Computed values

Compound & Space group & Case & Method & Remark & Result & observed \\
\hline
KSn$_{2}$(AsO$_{4}$)$_{3}$ & #167 & - & r2SCAN meta-GGA & - & electric field gradient V$_{zz}$ at As -0.97 ×10²¹ V/m²; EFG asymmetry parameter η at the As site 0.08; As quadrupolar coupling constant C$_{Q}$ (absolute value) 7.32 MHz; max. NQR freq. (As) 3.66 MHz & - \\
β-NaBH$_{4}$ & #137 & Mg on the Na site & HSE06 hybrid DFT & further charges may be stable & ε(-/+) − E$_{v}$ 6.03 eV; E$_{c}$ − ε(-/+) 1.59 eV & - \\
Mg$_{2}$SiSe$_{4}$ & #121 & - & DD-r²SCANH & - & computed minimum direct band gap 4.740 eV & - \\
NiAuZn$_{2}$ & #123 & - & r2SCAN meta-GGA & - & mean Bader charge on nickel atoms -0.23 e; mean Bader charge on gold atoms -0.57 e; mean Bader charge on zinc atoms 0.40 e & - \\
BaGaSb & #156 & - & r²SCAN and r²SCAN+rVV10 & - & high-frequency dielectric constant 20.2; ε$_{0}$ − ε$_{∞}$ 5.95; n 4.50; birefringence Δn 1.094; sub-bandgap reflectance 0.405; electronic polarizability 19.7 Å³ per formula unit & - \\
ZrCoRu$_{2}$B & #123 & - & r2SCAN meta-GGA & - & electric field gradient V$_{zz}$ at Zr -2.31 ×10²¹ V/m²; EFG asymmetry parameter η at the Zr site 0.00; Zr quadrupolar coupling constant C$_{Q}$ (absolute value) 9.84 MHz; max. NQR freq. (Zr) 2.95 MHz; electric field gradient V$_{zz}$ at Co -4.46 ×10²¹ V/m²; EFG asymmetry parameter η at the Co site 0.00 & - \\
Mg$_{7}$Ga$_{4}$ & #187 & - & r2SCAN meta-GGA & - & imaginary part of the interband dielectric function at 3 eV 14; imaginary part of the interband dielectric function at 5 eV 2.1 & - \\
Tl$_{4}$MnSnF$_{12}$ & #166 & -0.5% biaxial strain in the (0001) plane & DFT (PBEsol) & doubtful & conduction-band effective mass 7.89 m_e & - \\
carlinite (Tl$_{2}$S) & - & - & r²SCAN+rVV10 & - & volume 28.9 A^3/atom & volume = 28.71 Å³/atom (diffraction) \\
Ta$_{2}$Si & #140 & +0.8% uniaxial strain along [100] & HSE06 hybrid DFT & - & volume 16.0 A^3/atom & - \\
La2Ir2In3 & C2/m & - & r2SCAN meta-GGA & - & bare plasma frequency ω$_{pl}$ 3.69 eV; v$_{F}$,rms 4.74 ×10⁵ m/s; bulk resistivity × electron mean free path 18.4 ×10⁻¹⁶ Ω m²; minimum plasma frequency 2.78 eV; maximum plasma frequency 4.31 eV; ρ$_{0λ}$ along the best axis 13.6 ×10⁻¹⁶ Ω m² & - \\
cubic CsK$_{2}$Sb & - & antisite K on the Cs sublattice, in the growth that favours it most & r²SCAN+rVV10 with HSE06 band edges & - & E$_{form}$ (E$_{F}$ at midgap) 0.01 eV & - \\
Na$_{3}$NdAc$_{2}$Te$_{6}$ & #12 & - & r²SCAN+rVV10 & 4f levels left out & energy above the hull (EAH) 5 meV/atom; crystallographic density D$_{x}$ 5.64 g/cm^3; spin-orbit-corrected formation energy per atom -1.602 eV atom⁻¹ & - \\
Er$_{3}$Cu$_{4}$Sn$_{4}$ & #12 & - & r2SCAN meta-GGA & - & shear modulus 52.9 GPa; modulus of elasticity 133 GPa; lateral contraction ratio ν 0.26; crystallographic density D$_{x}$ 9.25 g/cm^3; bulk modulus (K) 92.8 GPa; universal anisotropic index 0.17 & - \\
Si$_{2}$As$_{2}$O$_{7}$ & #2 & - & r²SCAN+rVV10 & - & net magnetization 0.00 μB/atom & - \\
Ge3(PO4)F3 & P1 & (1-11) surface, ending in O (out of OF) over GeOF, from the bulk band edges & r2SCAN meta-GGA & - & VBM depth below vacuum 7.38 eV & - \\
BaLa$_{2}$Te$_{3}$ & #71 & - & r²SCAN+rVV10 & - & computed band gap including spin-orbit coupling 0.00 eV & - \\
MnWN2 & Pbcm & - & r2SCAN meta-GGA & - & energy above the hull (EAH) 0.0 meV/atom; cohesive energy (E$_{coh}$) 5.82 eV atom⁻¹; crystallographic density D$_{x}$ 10.91 g/cm^3; spin-orbit-corrected formation energy per atom -0.610 eV atom⁻¹ & - \\
I213 Hg3S2Cl2(100) on I-42d CuPN2(101) & - & - & r²SCAN+rVV10 with HSE06 band edges & - & valence-band edge of Hg$_{3}$S$_{2}$Cl$_{2}$ above that of CuPN$_{2}$ -0.820 eV; conduction-band edge of Hg$_{3}$S$_{2}$Cl$_{2}$ above that of CuPN$_{2}$ -1.03 eV & - \\
LiSiB$_{6}$ & #64 & - & r2SCAN meta-GGA & - & Li-projected mean phonon frequency 329 1/cm; Si-projected mean phonon frequency 415 1/cm; B-projected mean phonon frequency 689 1/cm & - \\
Se$_{2}$S & #5 & - & HSE06 hybrid DFT & - & computed min. direct gap 2.25 eV; computed band gap including spin-orbit coupling 2.02 eV & - \\
(2$\bar{1}$$\bar{1}$1) Sc$_{6}$O surface & #162 & 3 Sc termination above O & r2SCAN meta-GGA & - & surface formation energy 1.22 J m⁻² & - \\
SrAl$_{2}$Ge$_{2}$O$_{8}$ & #147 & conduction-band electrons & r²SCAN with spin–orbit coupling & - & (S²σ/τ)_max at T = 300 K 2.8 ×10¹⁰ W/(m K² s); (S²σ/τ)_max at T = 600 K 7.7 ×10¹⁰ W/(m K² s); (S²σ/τ)_max at T = 900 K 14 ×10¹⁰ W/(m K² s) & - \\
Pd$_{6}$CoAl$_{2}$ & #69 & - & DFT (PBEsol) & - & near-Fermi-level density of states (DOS, window half-width ≈ 0.2 eV) 0.833 states/eV per atom; spin polarization ratio near the Fermi energy -59.36 %; maximum site-projected spin moment 1.737 Bohr magnetons & - \\
Sr$_{2}$YBiSe$_{5}$ & #62 & - & r2SCAN meta-GGA & - & volume 29.5 A^3/atom & - \\
C$_{7}$H$_{7}$N$_{3}$O & #14 & - & r²SCAN+rVV10 & - & formation energy from the elements -0.07 eV atom⁻¹ & - \\
Ag$_{2}$CrO$_{4}$ & #70 & - & r2SCAN meta-GGA & - & DOS effective mass m$_{d}$* of the conduction band 1.3 m_e; CB effective density of states at 300 K 3.7e+19 cm⁻³; energy separation to the next conduction band 0.65 eV; valence-band hole effective mass 1.7 m_e; valence band DOS mass 1.9 m_e; N$_{v}$ at 300 K 6.4e+19 cm⁻³ & - \\
Gd$_{3}$AlCrS$_{7}$ & #1 & at 300 K & r2SCAN meta-GGA & - & phonon frequency below which 50% of the heat is carried 35 1/cm; phonon frequency below which 90% of the heat is carried 75 1/cm & - \\
NiWO$_{4}$(010) [P2/c]/ZnWO$_{4}$(010) [P2/c] stack & - & - & r²SCAN+rVV10 & - & work of separation per unit area 1.17 J m⁻²; smallest cross-interface atomic separation 2.24 Å; interface dipole (ID) 0.243 eV & - \\
Bi$_{6}$WO$_{12}$ & #148 & Pb on the Bi site & r²SCAN+rVV10 with HSE06 band edges & - & ε(-/+) − E$_{v}$ 1.01 eV; E$_{c}$ − ε(-/+) 2.31 eV & - \\
GaN & - & +2.4% uniaxial strain along [1-100] & DFT (PBEsol) & - & computed band gap E$_{g}$ 1.77 eV & unstrained GaN (hexagonal, P63mc): band gap = 3.4 eV \\
La12AlSi5 & Immm & - & r2SCAN meta-GGA & - & silicon 3p occupation number per atom 2.8; occupied Si 3p band center relative to the Fermi level -2.12 eV & - \\